First-principles data

Crystal; Symmetry; experimental value; Theory; Result
Ca2Pd3Sb2; #12; -; r²SCAN; "unscreened plasma energy of the conduction electrons 3.74 eV; smallest eigenvalue of the unscreened plasma frequency tensor 2.34 eV; lowest bulk plasmon energy 13.22 eV; localised surface plasmon Q factor (−ε1/ε2) for 633 nm light 0.03; solar absorptivity of the opaque material 49 %; T_vis of a 10 nm film 37 %"
Ni3VTe4; #215; -; r²SCAN; "unscreened plasma energy of the conduction electrons 2.30 eV; lowest bulk plasmon energy 17.64 eV; solar absorptivity of the opaque material 55 %; T_vis of a 10 nm film 42 %; average interband contribution to Im(ε) in the 800–2500 nm range 20"
GdPdCd; P-62m; -; r²SCAN; "unscreened plasma energy of the conduction electrons 3.47 eV; smallest eigenvalue of the unscreened plasma frequency tensor 3.07 eV; lowest bulk plasmon energy 11.35 eV; localised surface plasmon Q factor (−ε1/ε2) for 633 nm light 0.31; solar absorptivity of the opaque material 40 %; T_vis of a 10 nm film 34 %"
BaRhAgSb2; #129; -; r²SCAN+rVV10; "unscreened plasma energy of the conduction electrons 4.29 eV; smallest eigenvalue of the unscreened plasma frequency tensor 2.81 eV; lowest bulk plasmon energy 11.82 eV; localised surface plasmon Q factor (−ε1/ε2) for 633 nm light 0.18; solar absorptivity of the opaque material 49 %; T_vis of a 10 nm film 53 %"
SrRhGa11; #12; -; r²SCAN; "unscreened plasma energy of the conduction electrons 5.10 eV; smallest eigenvalue of the unscreened plasma frequency tensor 4.20 eV; lowest bulk plasmon energy 13.71 eV; localised surface plasmon Q factor (−ε1/ε2) for 633 nm light 0.59; solar absorptivity of the opaque material 26 %; T_vis of a 10 nm film 13 %"
PtTe2; Cmcm; PtTe2 (P-3m1): plasma energy = 3.43 eV (in the basal plane, 10 K, Drude-Lorentz fit to infrared conductivity); r²SCAN+rVV10; "unscreened plasma energy of the conduction electrons 5.66 eV; smallest eigenvalue of the unscreened plasma frequency tensor 2.19 eV; lowest bulk plasmon energy 18.27 eV; localised surface plasmon Q factor (−ε1/ε2) for 633 nm light 0.30; solar absorptivity of the opaque material 34 %; T_vis of a 10 nm film 23 %"
Sr2Pt4InBi3; P-4m2; -; r²SCAN+rVV10; "unscreened plasma energy of the conduction electrons 4.13 eV; smallest eigenvalue of the unscreened plasma frequency tensor 2.62 eV; lowest bulk plasmon energy 11.55 eV; localised surface plasmon Q factor (−ε1/ε2) for 633 nm light 0.30; solar absorptivity of the opaque material 43 %; T_vis of a 10 nm film 35 %"
Ga5Al3; #12; -; r²SCAN; "unscreened plasma energy of the conduction electrons 11.55 eV; smallest eigenvalue of the unscreened plasma frequency tensor 11.08 eV; lowest bulk plasmon energy 14.41 eV; localised surface plasmon Q factor (−ε1/ε2) for 633 nm light 3.6; solar absorptivity of the opaque material 6 %; T_vis of a 10 nm film 7 %"
YAg3Ti4O12; Im-3; -; r²SCAN; "unscreened plasma energy of the conduction electrons 1.56 eV; lowest bulk plasmon energy 0.57 eV; width of the transparent window on the high-energy side of the plasmon 0.74 eV; solar absorptivity of the opaque material 76 %; T_vis of a 10 nm film 56 %; average interband contribution to Im(ε) in the 800–2500 nm range 0.48"
SrPd3Al5; #63; -; r²SCAN; "unscreened plasma energy of the conduction electrons 4.40 eV; smallest eigenvalue of the unscreened plasma frequency tensor 2.79 eV; lowest bulk plasmon energy 14.30 eV; localised surface plasmon Q factor (−ε1/ε2) for 633 nm light 1.0; solar absorptivity of the opaque material 34 %; T_vis of a 10 nm film 42 %"
LaNi4Pt; #65; -; r²SCAN; "unscreened plasma energy of the conduction electrons 3.98 eV; smallest eigenvalue of the unscreened plasma frequency tensor 3.78 eV; lowest bulk plasmon energy 23.35 eV; localised surface plasmon Q factor (−ε1/ε2) for 633 nm light 0.23; solar absorptivity of the opaque material 38 %; T_vis of a 10 nm film 20 %"
SrCa2Ga2; #127; -; r²SCAN; "unscreened plasma energy of the conduction electrons 3.29 eV; smallest eigenvalue of the unscreened plasma frequency tensor 2.37 eV; lowest bulk plasmon energy 10.93 eV; localised surface plasmon Q factor (−ε1/ε2) for 633 nm light 0.52; solar absorptivity of the opaque material 38 %; T_vis of a 10 nm film 30 %"
La4SiPS2; P2/m; -; r²SCAN+rVV10; "unscreened plasma energy of the conduction electrons 3.30 eV; lowest bulk plasmon energy 11.87 eV; solar absorptivity of the opaque material 66 %; T_vis of a 10 nm film 56 %; width of the hyperbolic region 0.00 eV; average interband contribution to Im(ε) in the 800–2500 nm range 4.8"
BaAu2P; #119; -; r²SCAN+rVV10; "unscreened plasma energy of the conduction electrons 3.32 eV; smallest eigenvalue of the unscreened plasma frequency tensor 2.77 eV; lowest bulk plasmon energy 11.99 eV; solar absorptivity of the opaque material 63 %; T_vis of a 10 nm film 48 %; width of the hyperbolic region 0.13 eV"
Yb3Ge8; P-1; -; r²SCAN; "unscreened plasma energy of the conduction electrons 1.79 eV; smallest eigenvalue of the unscreened plasma frequency tensor 1.58 eV; lowest bulk plasmon energy 15.55 eV; solar absorptivity of the opaque material 49 %; T_vis of a 10 nm film 22 %; width of the hyperbolic region 0.00 eV"
NbAuZn2; #123; -; r²SCAN; "unscreened plasma energy of the conduction electrons 5.67 eV; smallest eigenvalue of the unscreened plasma frequency tensor 4.80 eV; lowest bulk plasmon energy 15.00 eV; localised surface plasmon Q factor (−ε1/ε2) for 633 nm light 0.25; solar absorptivity of the opaque material 38 %; T_vis of a 10 nm film 27 %"
PrPt3B; #99; -; r²SCAN; "unscreened plasma energy of the conduction electrons 3.76 eV; lowest bulk plasmon energy 14.53 eV; solar absorptivity of the opaque material 41 %; T_vis of a 10 nm film 17 %; width of the hyperbolic region 0.00 eV; average interband contribution to Im(ε) in the 800–2500 nm range 30"
Sr2Ag5Al3; #72; -; r²SCAN; "unscreened plasma energy of the conduction electrons 3.40 eV; smallest eigenvalue of the unscreened plasma frequency tensor 2.78 eV; lowest bulk plasmon energy 9.23 eV; localised surface plasmon Q factor (−ε1/ε2) for 633 nm light 0.73; solar absorptivity of the opaque material 31 %; T_vis of a 10 nm film 29 %"
SrNiIn; #62; -; r²SCAN; "unscreened plasma energy of the conduction electrons 3.37 eV; smallest eigenvalue of the unscreened plasma frequency tensor 2.56 eV; lowest bulk plasmon energy 11.57 eV; localised surface plasmon Q factor (−ε1/ε2) for 633 nm light 0.16; solar absorptivity of the opaque material 40 %; T_vis of a 10 nm film 29 %"
Y3SbS2; P-3m1; -; r²SCAN; "unscreened plasma energy of the conduction electrons 3.54 eV; smallest eigenvalue of the unscreened plasma frequency tensor 2.96 eV; lowest bulk plasmon energy 16.72 eV; localised surface plasmon Q factor (−ε1/ε2) for 633 nm light 0.31; solar absorptivity of the opaque material 49 %; T_vis of a 10 nm film 58 %"
Ca2Cu4SnGe3; #115; -; r²SCAN; "unscreened plasma energy of the conduction electrons 5.69 eV; smallest eigenvalue of the unscreened plasma frequency tensor 5.22 eV; lowest bulk plasmon energy 14.15 eV; localised surface plasmon Q factor (−ε1/ε2) for 633 nm light 0.96; solar absorptivity of the opaque material 36 %; T_vis of a 10 nm film 51 %"
RuIr2; #139; -; r²SCAN; "unscreened plasma energy of the conduction electrons 9.26 eV; smallest eigenvalue of the unscreened plasma frequency tensor 8.28 eV; localised surface plasmon Q factor (−ε1/ε2) for 633 nm light 0.59; solar absorptivity of the opaque material 21 %; T_vis of a 10 nm film 8 %; width of the hyperbolic region 0.00 eV"
ScPtAg; #63; -; r²SCAN; "unscreened plasma energy of the conduction electrons 4.51 eV; smallest eigenvalue of the unscreened plasma frequency tensor 2.84 eV; lowest bulk plasmon energy 11.25 eV; localised surface plasmon Q factor (−ε1/ε2) for 633 nm light 0.12; solar absorptivity of the opaque material 45 %; T_vis of a 10 nm film 30 %"
SrAg3Cd2; P6/mmm; -; r²SCAN; "unscreened plasma energy of the conduction electrons 6.15 eV; smallest eigenvalue of the unscreened plasma frequency tensor 5.18 eV; lowest bulk plasmon energy 4.05 eV; width of the transparent window on the high-energy side of the plasmon 0.00 eV; localised surface plasmon Q factor (−ε1/ε2) for 633 nm light 2.1; solar absorptivity of the opaque material 23 %"